Calculated properties

rSCAN gives hexagonal AlIn2As3 in #182 a V/N of 21.7 Å³ per atom.

r2SCAN+rVV10 with HSE06 band edges predicts that cubic CdS (110) on an InAs (110) substrate has a ΔEv (CdS relative to InAs) of -1.31 eV and a ΔEc (CdS relative to InAs) of 0.505 eV.

PBEsol gives a Ta-on-U substitution (Ta_U) in tetragonal USiS in #129 (1 in every 8 substituted) a unit cell dimension a of 3.670 Å, a c-axis length of 7.884 Å, a doped-site bond distance d_avg, averaged over the 9 nearest neighbours of 2.688 Å and an atomic volume change ΔΩ/Ω0 of -1.586 %.

r2SCAN+rVV10 predicts that monoclinic Ba3P2Se8 in #14 has a C44 of 16.7 GPa, a C55 of 12.6 GPa, a C66 of 10.8 GPa, a C15 of 0.7 GPa, a C25 of 0.8 GPa and a C35 of 0.7 GPa.

r2SCAN+rVV10 predicts that amorphous Zr76Ta24 oxide (remark: a learned potential made the glass) has a mass density of 6.20 g cm⁻³.

r2SCAN gives tetragonal Sr3ZnN2O in #123 (remark: doubtful) a CBM effective mass of 0.56 mₑ.

PBEsol gives C15 HoRh2 a formation enthalpy of -0.75 eV per atom.

HSE06 predicts that orthorhombic YScSe3 in #63 has a calculated band gap of 0.90 eV.

Measurements on Li4RhH4 (I4/m) find a density of 2.707 g/cm³ (tetragonal, single crystal, single-crystal X-ray diffraction). r2SCAN predicts that tetragonal Li4RhH4 in #87 has a shear modulus of elasticity of 28.9 GPa, a modulus of elasticity of 70.5 GPa, a ν of 0.22, a ρ of 2.81 g cm⁻³, a hydrostatic bulk modulus of 42.1 GPa and a universal anisotropy index A^U of 1.8.

r2SCAN gives a (100) slab of B1 MgS (outermost layer MgS, subsurface MgS, from the bulk band edges) a conduction band minimum below the vacuum level of 2.17 eV.

r2SCAN gives the (001) surface of RbPO3 in P21/c (12.0 Å film) an E_surf of 0.26 J/m2.

r2SCAN shifted to the HSE06 gap predicts that orthorhombic Li2CdSiS4 in #31 has a refractive index along the a axis at 589 nm of 2.20, a refractive index along the b axis at 589 nm of 2.15 and a nc(589 nm) of 2.19.

BEEF-vdW gives orthorhombic ordered GaAs0.6Sb0.4 in #44 a formation enthalpy of -0.26 eV per atom.

r2SCAN+rVV10 gives triclinic C9H10Cl2N2 in #2 a formation energy relative to the convex hull of 193 meV atom⁻¹, a cohesive energy Ec of 4.77 eV per atom and a ρ of 1.56 g cm⁻³.

Experiment gives unstrained PbTe (Fm-3m) a volume of 33.73 Å³/atom (diffraction). rev-vdW-DF2 predicts that hexagonal PbTe in #194 (ε_biax = -1.2% in the (11-20) plane) has a V/N of 36.2 Å³ per atom.

r2SCAN predicts that Ba2Ca3Ag2 in C2/m has an average Bader volume of Ba of 40.0 Å^3, an average Bader volume of Ca of 28.0 Å^3 and an average Bader volume of Ag of 53.9 Å^3.

r2SCAN+rVV10 predicts that a-Ta-Al-Ba-O (cation ratio Ta:Al:Ba = 71:18:11) (remark: a learned potential made the glass) has a mass density of 6.81 g cm⁻³.

r2SCAN+rVV10 gives trigonal HoErGeBr2 in #156 (remark: 4f levels left out) a formation energy relative to the convex hull of 0.0 meV atom⁻¹ and a ρ of 6.70 g cm⁻³.

SevenNet-l3i5 (machine-learned potential) predicts that cubic Y6Lu2O in #225 has a formation enthalpy of -0.71 eV per atom.

r2SCAN gives YAg2Zn2 in C2/m an yttrium 4d occupation number per atom of 2.6, a mean energy of the filled yttrium 4d states measured from the Fermi level of -2.21 eV, a silver 4d occupation number per atom of 9.8, a mean energy of the filled silver 4d states measured from the Fermi level of -5.17 eV, a zinc 3d occupation number per atom of 10 and a mean energy of the filled zinc 3d states measured from the Fermi level of -7.58 eV.

r2SCAN with HSE06 band edges gives a F-on-O substitution (F_O) in orthorhombic SiO2 in #20 (Wyckoff position 8c at (0.16, 0.22, 0.95), growth conditions giving the defect its lowest formation energy) a formation energy for EF in the middle of the band gap of 1.10 eV.

r2SCAN predicts that orthorhombic ZrMnAl in #74 has an EFG Vzz (Zr) of -3.11 ×10²¹ V/m², a Zr-site field-gradient asymmetry parameter of 0.71, a Zr quadrupolar coupling constant CQ (absolute value) of 13.2 MHz, a highest Zr NQR frequency of 3.66 MHz, an EFG Vzz (Mn) of 2.49 ×10²¹ V/m² and a Mn-site field-gradient asymmetry parameter of 0.78.

vdW-DF3-opt2 gives monoclinic CsCdInTe3 in #15 a unit cell dimension a of 12.592 Å, a b of 12.594 Å, a c-axis length of 24.530 Å and a β of 97.41 deg.

optPBE-vdW gives perovskite CdSnO3 (remark: doubtful: it includes the strain energy of another functional's geometry) a formation enthalpy of -1.57 eV per atom.

r2SCAN gives cubic MgCo6GaC2 in #225 (under uniaxial strain of -3% in the [111] direction) a DOS near EF (about ±0.2 eV) of 0.490 states/eV per atom, a spin polarisation near the Fermi level of 26.74 % and a maximum site-projected spin moment of 0.949 μ_B.

HSE06 predicts that rhombohedral Al4PAs2Sb in #160 has a CBM effective mass of 0.32 mₑ.

r2SCAN predicts that monoclinic Y2PtAg in #11 has an unscreened Drude plasma energy of 3.61 eV, a smallest principal value of unscreened ħω_p of 2.95 eV, a lowest plasmon frequency of 11.99 eV, a plasmonic quality factor −ε1/ε2 at 633 nm of 0.52, a percentage of solar radiation absorbed by an opaque slab of 39 % and a visible light transmittance of a 10 nm film of 41 %.

r2SCAN gives orthorhombic Nb2Al3Pt3 in #47 ((1+1) SL) a V/N of 15.6 Å³ per atom.

PBE0 gives trigonal Pb3S2Te in #164 a calculated minimum direct energy gap of 1.351 eV.

PBEsol predicts that rock-salt GeSe in #225 has a total magnetic moment per atom of 0.00 μB per atom.

r2SCAN+U+rVV10 predicts that triclinic RbTiSn2Cl8 in #2 has a saturation magnetisation μ_0M_s of 0.035 T.

r2SCAN+rVV10 gives trigonal Cs3SrGe2Cl9 in #164 an energy separation between the two highest valence bands of 2.05 eV.